Simulation summary

Br₃Ca₃P (Pm3̄m, cubic) (-1.5% uniaxial strain along [001]) was studied in DFT (PBEsol) (remark: without LO-TO splitting), where its highest phonon wavenumber at q = 0 (without LO–TO splitting) equals 250 cm^-1.
Within r2SCAN+U+rVV10, PbCrSn2Cl8 (P-1) is found to have an electron density-of-states effective mass of 5.9 m₀, an effective DOS N_c (T = 300 K) of 3.6e+20 cm^-3, a splitting between the lowest CB and the next like-spin CB of 0.70 eV, a valence-band hole effective mass of 7.0 m₀, a m_dh* of 7.0 m₀ and an effective density of states for holes at T = 300 K of 4.6e+20 cm^-3.
Within r2SCAN meta-GGA, 54R-SZn (R3m, rhombohedral) is found to have an effective hole mass parallel to the ab plane of 1.1 m₀ and a m*_h,∥c of 2.5 m₀. Measurements on SZn (P63mc) find a hole mass of 0.49 m_e (in the basal plane, top). Measurements on SZn (wurtzite, P63mc) find a hole mass of 1.4 m_e (along c).
Co₃Ge₃Pd₂ (P3m1, trigonal) was studied in DFT (PBEsol), where its calculated E_gap equals 0.00 eV.
Within HSE06 hybrid DFT, a Si interstitial (Siᵢ) in HfO₂ (Pca2₁, orthorhombic) is found to have an ε(+4/+2) − E_v of 4.04 eV, an E_c − ε(+4/+2) of 2.04 eV, an ε(+2/0) − E_v of 4.40 eV, an E_c − ε(+2/0) of 1.68 eV, an ε(0/-2) − E_v of 4.89 eV and an E_c − ε(0/-2) of 1.19 eV.
Within r2SCAN+rVV10, B₂CS₂Si (P3m1, trigonal) is found to have a B_0 of 74 GPa.
Within r2SCAN meta-GGA, Hf3TaGa2 (Fmm2) is found to have an imaginary part of the interband dielectric function at 0.5 eV of 52, an imaginary part of the interband dielectric function at 0.75 eV of 35, an imaginary part of the interband dielectric function at 1 eV of 27, an imaginary part of the interband dielectric function at 1.25 eV of 23, an imaginary part of the interband dielectric function at 1.5 eV of 18 and an imaginary part of the interband dielectric function at 2 eV of 16.
the TaPd₃/ZnO(0001) interface was studied in r2SCAN with HSE06 band edges (remark: this method failed its lab check), where its n-type barrier height equals -0.06 eV and its p-type barrier height equals 2.56 eV.
HO₇RbSe₂Zn₂ (P1̄, triclinic) was studied in r2SCAN meta-GGA, where its VB1–VB2 splitting equals 0.01 eV.
MgZn4 (Cmcm) was studied in r2SCAN meta-GGA, where its σ_abs/V for a small spherical nanoparticle in water at λ = 400–700 nm equals 5.1 μm²/μm³ and its σ_abs/V for a small spherical nanoparticle in water at λ = 700–1350 nm equals 1.6 μm²/μm³.
Within r2SCAN+rVV10, silicon lanthanum hafnium oxide glass (Si₀.₃₇La₀.₃₆Hf₀.₂₇O₁.₈₂) (remark: a learned potential made the glass; this method failed its lab check; its conductivities tend to be low) is found to have a harmonic Allen-Feldman heat conductivity at 300 K of 0.627 W m⁻¹ K⁻¹ and a thermal diffusivity at 300 K of 0.296 mm²/s.
Within r2SCAN meta-GGA, Li₂NiSi₃ (P6₃/mmc, hexagonal) is found to have an electric field gradient (EFG) V_zz at lithium nuclei of 0.08 ×10²¹ V/m², an asymmetry parameter η of the Li EFG tensor of 0.00, a magnitude of C_Q(Li) of 0.075 MHz, a highest ν_NQR(Li) of 0.038 MHz, an electric field gradient (EFG) V_zz at nickel nuclei of 2.27 ×10²¹ V/m² and an asymmetry parameter η of the Ni EFG tensor of 0.00.
CuSi₃Y₂ (Imm2, orthorhombic) was studied in r2SCAN meta-GGA, where its real part of the dielectric constant at a wavelength of 633 nm equals 2.6 and its absorptive part ε_2 of the complex permittivity for 633 nm light equals 17.
Within r2SCAN meta-GGA, OPScSr (Pmc2₁, orthorhombic) is found to have an electronic contribution to the dielectric constant of 5.49, an ionic permittivity of 5.46, a refractive index (RI) of 2.34, a double refraction of 0.313, a below-bandgap Fresnel reflectance of 0.161 and an electronic part of the polarisability (α_el) of 13.6 Å³ per formula unit.
Br₂Cs₂HgI₂ (P2₁/m, monoclinic) was studied in r2SCAN+rVV10, where its electric field gradient (EFG) V_zz at bromine nuclei equals 23.5 ×10²¹ V/m², its asymmetry parameter η of the Br EFG tensor equals 0.08, its magnitude of C_Q(Br) equals 175 MHz and its highest ν_NQR(Br) equals 87.8 MHz.
Within r2SCAN+rVV10, Hf3Te5 (P-1) is found to have a magnetization M of 0.00 μ_B/atom.
ScRuSbO6 (P42nm) was studied in r2SCAN meta-GGA, where its E_hull equals 39 meV per atom, its cohesion energy equals 5.39 eV/atom, its crystallographic density D_x equals 5.86 g cm⁻³ and its E_form (SOC) equals -2.059 eV/atom.
Within PET-MAD-S 1.6+D3(BJ) (machine-learned potential), HfS₂Se₂Zr (Cm, monoclinic) (+1% uniaxial strain along [010]) is found to have a lowest Γ-point phonon frequency excluding acoustic modes (imaginary reported as negative) of 61.56 cm^-1.
Within r2SCAN meta-GGA, Mn4GaGeC2 (P-6m2) is found to have a Mn 3d partial density of states at the Fermi level per eV per Mn atom of 0.41, a Ga 4s partial density of states at the Fermi level per eV per Ga atom of 0.014, a Ga 4p partial density of states at the Fermi level per eV per Ga atom of 0.15, a Ge 4s partial density of states at the Fermi level per eV per Ge atom of 0.018, a Ge 4p partial density of states at the Fermi level per eV per Ge atom of 0.12 and a C 2p partial density of states at the Fermi level per eV per C atom of 0.046.
Ca₂GeO₄ (Pnma, orthorhombic) was studied in evGW0, where its calculated E_gap equals 6.83 eV.
Within r2SCAN meta-GGA, NaCuHfTeSe2 (Cmcm) is found to have an E_hull of 30 meV per atom, a cohesion energy of 4.19 eV/atom, a crystallographic density D_x of 6.36 g cm⁻³ and an E_form (SOC) of -1.076 eV/atom.
Within r2SCAN+rVV10, K₂S₃Te (P2₁/c, monoclinic) is found to have a conduction-band effective mass along a of 0.30 m₀, a conduction-band effective mass normal to the (001) plane of 23 m₀ and a b-axis electron effective mass of 26 m₀.
B₄CaS₇ (Pmn2₁, orthorhombic) was studied in r2SCAN meta-GGA, where its electric field gradient (EFG) V_zz at calcium nuclei equals -0.77 ×10²¹ V/m², its asymmetry parameter η of the Ca EFG tensor equals 0.49, its magnitude of C_Q(Ca) equals 0.764 MHz and its highest ν_NQR(Ca) equals 0.160 MHz.
the BaN₈OSi₆(010) surface (Imm2, orthorhombic) (2 N termination above N) was studied in r2SCAN meta-GGA, where its γ_surf equals 2.31 J/m2.